C12H38CuO14S8 [P-1, no. 2]; r2SCAN+rVV10; Cu-site V_zz: -18.7 ×10²¹ V/m²; asymmetry parameter of the electric field gradient at Cu: 0.20; magnitude of e²qQ/h at the Cu site: 99.3 MHz; highest NQR transition frequency for Cu: 50.0 MHz
Ca2MgZn [P4/mmm]; DFT (r2SCAN); bulk modulus K: 30 GPa
PtTaSe5 [Cmcm, no. 63]; r2SCAN+rVV10; interband contribution to ε_2 at 0.5 eV: 20; interband contribution to ε_2 at 0.75 eV: 17; interband contribution to ε_2 at 1 eV: 18; interband contribution to ε_2 at 1.25 eV: 18; interband contribution to ε_2 at 1.5 eV: 12; interband contribution to ε_2 at 2 eV: 12
CsCr2OsO6 [P312]; r2SCAN+U (remark: the magnetic order is undecided); largest atom-resolved magnetic moment: 2.43 Bohr magnetons; saturation magnetization: 0.21 T; FM stabilisation energy against the most favourable competing order: -46 meV per magnetic atom
CrPt2Te2 [R3m, no. 160]; DFT (r2SCAN); volume per atom: 24.1 A^3/atom
MoYN3 [C2/c, no. 15]; r2SCAN shifted to the HSE06 gap; direct absorption edge (α = 1 μm⁻¹): 3.22 eV; calculated absorption onset relative to the band gap: 0.24 eV; direct absorption edge (α = 10 μm⁻¹): 3.33 eV; direct absorption coefficient at 589 nm: 0.00 per μm; ideal PCE at 0.5 μm absorber thickness (direct transitions only): 2.5 %
PbFeSe2O8 [C2/m, no. 12]; hybrid DFT (HSE06); calculated E_g^dir: 2.94 eV; calculated band gap with SOC: 2.67 eV
In2EuAs2 [P6_3/mmc, no. 194]; r2SCAN+rVV10; saturation magnetization: 0.60 T; spin polarization P at the Fermi energy: 85 % [expt.: saturation moment per atom = 1.38 μB (single crystal, in a saturating field, 2 K, magnetization isotherm)]
GaNi7Ca2P3 [I-4m2, no. 119]; DFT (r2SCAN); Bader volume averaged over Ca sites: 12.0 Å³; Bader volume averaged over Ni sites: 12.8 Å³; Bader volume averaged over Ga sites: 11.8 Å³; Bader volume averaged over P sites: 17.7 Å³
SrSn2S4 [Pnma]; r2SCAN+rVV10; E(VB) − E(VB−1): 0.00 eV
Sr2PtAl [R3m], (11-20) surface, 10.8 Å film; DFT-PBEsol; work function Φ: 2.96 eV
FeZn2TeO6 [P1, no. 1]; r2SCAN+U; calculated electronic band gap: 0.80 eV
Lu4Ba3O9 [R32, no. 155], +5.4% shear strain between [11-20] and [1-100]; DFT (r2SCAN); min. optical phonon freq. at Γ (imag. as negative): 24.02 1/cm; average electronic part of the relative permittivity: 4.030; orientationally averaged refractive index in the long-wavelength limit: 2.008
C12H19NO7 [P21]; r2SCAN+rVV10; NN H–O separation: 0.98 Å; NN H–N separation: 1.01 Å; NN C–H separation: 1.08 Å; NN C–O separation: 1.21 Å
NiMn2Te6 [P-31m]; r2SCAN with spin–orbit coupling; μ₀M_spin: 0.34 T
trigonal SrGe2; DFT (r2SCAN); formation energy per atom: -0.58 eV per atom
Pt2CuAg2O6 [C2/m, no. 12]; r2SCAN shifted to the HSE06 gap; principal refractive index at 589 nm (axis nearly normal to the ab plane): 2.33; refractive index along the b axis at 589 nm: 2.51; refractive index at 589 nm in a direction 3° from the a axis: 2.57
PtSr2Ba2 [P4/mmm, no. 123]; DFT (r2SCAN); DOS at the Fermi level: 0.72 per eV per atom
Zr5C3As2 [R-3m, no. 166]; DFT (r2SCAN); maximum phonon energy: 71 meV
RaIn2P2 [P63/mmc], neutral In interstitial, 30-atom cell; LAK (remark: doubtful); total spin magnetic moment of the cell: 0.370 Bohr magnetons; maximum spin magnetic moment on a single atom: 0.010 Bohr magnetons
NiTa2Si2 [C2/m, no. 12]; DFT (r2SCAN); ⟨ε_2^inter⟩ (800–2500 nm): 39
Al8Cu4Dy [I4/mmm, no. 139]; DFT (r2SCAN); modulus of rigidity: 74 GPa; Young's modulus of elasticity: 184 GPa
cubic Tm2O3 (110)/sulvanite-type Cu3TaTe4 (110) junction; r2SCAN+rVV10 with HSE06 band edges (remark: 4f levels left out); valence-band edge of the film above that of the substrate: -2.21 eV; conduction-band edge of the film above that of the substrate: 1.80 eV
Cu2Nb8O21 [C2/m], holes; r2SCAN with spin–orbit coupling (remark: The undoped crystal's own electrons and holes change the coefficient by 10 μV/K or more up to 10¹⁸ per cm³ at 600 K and up to 10¹⁹ at 900 K, and the second set's often at heavier doping and lower temperature too. Those values, of which some even have their sign reversed, hang on the gap, and on giving electrons and holes the same relaxation time. r2SCAN usually makes a gap too narrow. HSE06 gives these bands a gap of 2.09 eV; The holes are so heavy that they may hop rather than move in bands, which the calculation assumes); Seebeck coefficient S at T = 300 K and doping concentration 1e+18 cm⁻³: 768 μV K⁻¹; Seebeck coefficient S at T = 300 K and doping concentration 1e+19 cm⁻³: 570 μV K⁻¹; Seebeck coefficient S at T = 300 K and doping concentration 1e+20 cm⁻³: 371 μV K⁻¹; Seebeck coefficient S at T = 300 K and doping concentration 1e+21 cm⁻³: 172 μV K⁻¹
K2Cu2US4 [C2/m]; DFT (r2SCAN); formation energy per atom: -1.31 eV per atom
ZrS(103) surface [I4_1md, no. 109], outermost layer S, subsurface ZrS, from the bulk band edges; DFT (r2SCAN); E_vac − E_VBM: 3.82 eV
KIrSe2 [R3m]; DFT-PBEsol; min. optical phonon freq. at Γ (imag. as negative): 97.86 1/cm
CoIr4 [R-3m, no. 166]; DFT-PBEsol; volume per atom: 13.4 A^3/atom
PbMgP2O8 [C2/m, no. 12], on the lattice of MgSnP2O8; hybrid DFT (HSE06); calculated electronic band gap: 2.88 eV
SrThC3N6 [R3, no. 146]; hybrid DFT (HSE06); calculated E_g^dir: 4.98 eV; calculated band gap with SOC: 4.75 eV; calculated minimum vertical band gap in the presence of SOC: 4.98 eV
LaMg4Rh [Pmma], (100) surface, ending in half a plane of Mg over Mg and LaMgRh; DFT (r2SCAN); work function Φ: 3.30 eV
Mn2TbGe2(104) surface [I4/mmm, no. 139]; DFT (r2SCAN); E_surf: 1.21 J m⁻²